Computed values

Al (Fm-3m) by GGA-PBEsol -> mean linear thermal expansion coefficient at 300 K 19.02 10⁻⁶/K, mean Grüneisen parameter at 300 K 2.008, heat capacity at constant pressure at 300 K 23.77 J/(mol K), entropy at 298.15 K 26.75 J/(mol K) [lab value: linear thermal expansion coefficient = 23 10⁻⁶/K (fcc, 298 K), Grüneisen parameter = 2.1 (close-packed), heat capacity = 24.2 J/(mol K) (293 K), standard entropy = 28.3 J/(mol K) (298.15 K, evaluated compilation)]